CaNiIn [C2/m, no. 12] by r2SCAN meta-GGA -> formation enthalpy -0.37 eV per atom
Mg5PtIn [P4/mmm, no. 123] by r2SCAN meta-GGA -> formation enthalpy -0.41 eV per atom
Fr3TlO2 [P21/m] by r²SCAN+rVV10 -> formation enthalpy -1.13 eV per atom
Nb3As2Te2 [P-3m1, no. 164] by optB86b-vdW -> formation enthalpy -0.56 eV per atom
SrAu5Zn [I-4m2, no. 119] by r2SCAN meta-GGA -> formation enthalpy -0.45 eV per atom
CsRbGeF4Br2 [I-4m2] by SevenNet-0 (machine-learned potential) -> formation enthalpy -2.19 eV per atom
MnP-type IrSi [Pnma] by LAK -> formation enthalpy -0.71 eV per atom; vs lab value: formation enthalpy -129 kJ/mol
pentahydrite (MgSO4·5H2O) by r²SCAN+rVV10 -> formation enthalpy -1.39 eV per atom
C22H16F6N4O8S2U [P-1] by r²SCAN+rVV10 -> formation enthalpy -0.61 eV per atom
BaCuZnSn2 [I-4m2, no. 119] by r2SCAN meta-GGA -> formation enthalpy -0.40 eV per atom
Sr3Rh3Zn [Cmcm, no. 63] by r2SCAN meta-GGA -> formation enthalpy -0.35 eV per atom
MgCu2SnS4 [P-42m, no. 111] by rSCAN (remark: doubtful: it includes the strain energy of another functional's geometry) -> formation enthalpy -0.75 eV per atom